{"compound": "Mg2Rh6C", "space_group": "Fm-3m", "method": "r2SCAN", "perceptual lightness L*": 81, "CIELAB a*": 5, "CIE 1976 b* coordinate": 4, "chroma in the CIE L*a*b* colour space": 6}
{"compound": "ScHfN2", "space_group": "P4/mmm", "system": "(110) surface", "method": "r2SCAN", "work function [eV]": 1.9}
{"compound": "NiTeO4", "space_group": "Imma", "system": "(110) surface, 8.5-Å-thick slab", "method": "r2SCAN", "remark": "not the ground state", "largest local magnetic moment (spin contribution) [μ_B]": 0.924}
{"compound": "La0.5Y0.5ScO3/KNbO3 on SrTiO3(001)", "method": "a dielectric-dependent hybrid + SOC", "valence band offset (first layer relative to the second layer) [eV]": 0.073, "calculated band gap E_g of the first layer [eV]": 6.366, "calculated band gap E_g of the second layer [eV]": 2.983}
{"compound": "stannite silver zinc tin sulfide", "method": "r2SCAN", "mean Bader charge on silver atoms [e]": 0.44, "mean Bader charge on zinc atoms [e]": 0.97, "mean Bader charge on tin atoms [e]": 1.59, "mean Bader charge on sulfur atoms [e]": -0.86}
{"compound": "HfSeH2", "space_group": "R-3m", "system": "biaxially strained by -1% in the (0001) plane", "method": "MACE-MPA-0+D3(BJ) (machine-learned potential)", "average volume per atom [Å³/atom]": 12}
{"compound": "BaGeOF4", "space_group": "Pbcm", "method": "r2SCAN", "RMS atomic displacement (O, a axis, 298 K) [Å]": 0.094, "root-mean-square displacement of oxygen atoms along b at 298 K [Å]": 0.097, "u_rms of O along c at 298 K [Å]": 0.084, "RMS atomic displacement (F, a axis, 298 K) [Å]": 0.119, "root-mean-square displacement of fluorine atoms along b at 298 K [Å]": 0.105, "u_rms of F along c at 298 K [Å]": 0.116}
{"compound": "Li4La3Sb4", "space_group": "Immm", "system": "(121) surface", "method": "r²SCAN+rVV10", "surface energy σ [J m⁻²]": 0.8}
{"compound": "delafossite CuScO2", "space_group": "R-3m", "method": "MS2", "average volume per atom [Å³/atom]": 13, "observed": "volume 12.75 Å³/atom (diffraction)"}
{"compound": "ν-samarium borate", "system": "(010) surface, top layer O, then O and Sm, from the bulk band edges", "method": "HSE06", "remark": "4f levels left out", "surface electron affinity χ [eV]": 0.0}
{"compound": "Mg22Ti6O27", "space_group": "R-3m", "method": "r2SCAN", "total magnetic moment per atom [Bohr magnetons per atom]": 0.0}
{"compound": "RbZn3(CO3)4", "space_group": "R32", "method": "r2SCAN", "magnitude of e²qQ/h at the Zn site [MHz]": 7.46, "highest nuclear quadrupole resonance frequency of zinc [MHz]": 2.18}
{"compound": "Hf2CoIr", "space_group": "P4/mmm", "method": "r2SCAN", "modulus of the Co atomic spin moment with SO coupling [μ_B]": 1.67, "modulus of the Ir atomic spin moment with SO coupling [μ_B]": 0.16, "net spin moment with SOC [μB per formula unit]": 1.61}
{"compound": "RhGa2In", "space_group": "I-4m2", "method": "PBEsol", "DOS within ~0.2 eV of E_F [states/eV per atom]": 0.624, "average electron speed at the Fermi level [10⁵ m/s]": 4.569, "ħω_p (directional average) [eV]": 5.176, "ħω_p,ab [eV]": 5.588, "Drude ħω_p (c-axis component) [eV]": 4.233, "directionally averaged resistivity–mean free path product [10⁻¹⁶ Ω m²]": 10.33}
{"compound": "cesium nickel bromide", "space_group": "P6_3/mmc", "system": "(11-20) surface, top layer half a layer of CsNiBr, then Br, from the bulk band edges", "method": "r²SCAN+U+rVV10", "surface electron affinity χ [eV]": 3.1}
{"compound": "Sc2HfRh3", "space_group": "P4/mmm", "method": "r2SCAN", "V_zz(Sc) [×10²¹ V/m²]": -0.06, "scandium electric field gradient (EFG) asymmetry parameter": 0.00, "magnitude of e²qQ/h at the Sc site [MHz]": 0.339, "highest nuclear quadrupole resonance frequency of scandium [MHz]": 0.073, "V_zz(Hf) [×10²¹ V/m²]": 2.60, "hafnium electric field gradient (EFG) asymmetry parameter": 0.00}
{"compound": "Ca3Pd7Ag2", "space_group": "R-3m", "method": "r2SCAN", "E_f [eV/atom]": -0.5}
{"compound": "Hf2Zr2S3Se5", "space_group": "P3m1", "method": "HISS", "calculated direct band gap [eV]": 2.131}
{"compound": "BaSrTiO4", "space_group": "I4mm", "system": "electron carriers", "method": "HSE06 + SOC", "largest ratio of power factor to scattering time at 300 K [×10¹⁰ W/(m K² s)]": 9.1, "largest ratio of power factor to scattering time at 600 K [×10¹⁰ W/(m K² s)]": 18, "largest ratio of power factor to scattering time at 900 K [×10¹⁰ W/(m K² s)]": 25}
{"compound": "KHC2O4", "space_group": "P21/c", "method": "r²SCAN+rVV10", "occupation n_3p per K atom": 6.0, "normalized first moment of the occupied K 3p projected density of states about the VBM [eV]": -11.00, "occupation n_1s per H atom": 0.4, "normalized first moment of the occupied H 1s projected density of states about the VBM [eV]": -8.26, "occupation n_2p per C atom": 1.9, "normalized first moment of the occupied C 2p projected density of states about the VBM [eV]": -6.34}
{"compound": "AgTiNbO5", "space_group": "C2/m", "method": "r2SCAN", "average volume per atom [Å³/atom]": 14}
{"compound": "Rb2KNpF6", "space_group": "P2_1/c", "method": "r²SCAN+U", "E_f [eV/atom]": -3.4}
{"compound": "Na2ZrTeO6", "space_group": "R-3", "system": "(11-20) surface, 8.3-Å-thick slab", "method": "OFR2", "surface electron affinity χ [eV]": 4.1}
{"compound": "IrPt3Sn4", "space_group": "P2/m", "method": "r2SCAN", "single-crystal elastic constant C11 [GPa]": 315, "single-crystal elastic constant C12 [GPa]": 97.7, "single-crystal elastic constant C13 [GPa]": 97.7, "single-crystal elastic constant C22 [GPa]": 193, "single-crystal elastic constant C23 [GPa]": 140, "single-crystal elastic constant C33 [GPa]": 195}
{"compound": "Ba2Mg16Al", "space_group": "R3m", "method": "r2SCAN", "remark": "metallic, and in good metals electrons carry most of the heat", "electronic thermal conductivity from the Wiedemann–Franz law at 300 K [W/m-K]": 19, "K/μ": 1.32, "speed of longitudinal sound waves [km s⁻¹]": 5.39, "shear sound velocity [km s⁻¹]": 3.31, "average acoustic velocity [km s⁻¹]": 3.65, "Debye temperature (Θ_D) [K]": 366, "κ_L,min [W/m-K]": 0.76}
{"compound": "Rb2LiVI6", "space_group": "C2/m", "method": "r²SCAN+U+rVV10", "mean Bader charge on rubidium atoms [e]": 0.85, "mean Bader charge on lithium atoms [e]": 0.91, "mean Bader charge on vanadium atoms [e]": 1.47, "mean Bader charge on iodine atoms [e]": -0.68}
{"compound": "B2 YIr", "space_group": "Pm-3m", "system": "neutral vacancy on the yttrium sublattice (V_Y), Y-rich regime", "method": "r2SCAN", "formation energy of the unrelaxed defect [eV]": 4.88, "change in net magnetic moment [μ_B]": 0.0}
{"compound": "Fe3Al2Ge", "space_group": "P-3m1", "method": "r2SCAN", "average surface energy γ_avg of the Wulff particle [J m⁻²]": 1.46, "area fraction of the dominant facet family in the Wulff shape [%]": 50, "ECS flatness": 1, "elongation of the equilibrium morphology": 1.152, "sphericity Ψ of the equilibrium particle shape": 0.95, "ΔE_f (5 nm particle) [eV/atom]": 0.077}
{"compound": "RhPd2Pt5", "space_group": "Fmmm", "method": "r2SCAN", "modulus of the Rh atomic spin moment with SO coupling [μ_B]": 0.94, "modulus of the Pd atomic spin moment with SO coupling [μ_B]": 0.23, "modulus of the Pt atomic spin moment with SO coupling [μ_B]": 0.30, "net spin moment with SOC [μB per formula unit]": 2.81}
{"compound": "Rb3BiU3Se8", "space_group": "R-3m", "method": "r²SCAN+rVV10", "average Bader volume of Rb [Å³]": 29.4, "average Bader volume of Bi [Å³]": 24.1, "average Bader volume of U [Å³]": 22.2, "average Bader volume of Se [Å³]": 38.4}
{"compound": "Sr3CaSn12", "space_group": "P4/mmm", "method": "r2SCAN", "imaginary dielectric function ε_2 (interband only) at 0.5 eV": 182, "imaginary dielectric function ε_2 (interband only) at 0.75 eV": 122, "imaginary dielectric function ε_2 (interband only) at 1 eV": 85, "imaginary dielectric function ε_2 (interband only) at 1.25 eV": 48, "imaginary dielectric function ε_2 (interband only) at 1.5 eV": 38, "imaginary dielectric function ε_2 (interband only) at 2 eV": 18}
{"compound": "TiNbCrMnNi", "space_group": "P4/mmm", "method": "r2SCAN", "average volume per atom [Å³/atom]": 14}